The measured first ionization energy of strontium is 5.69 eV.

What is the first ionization energy of gold? It is 9.23 eV.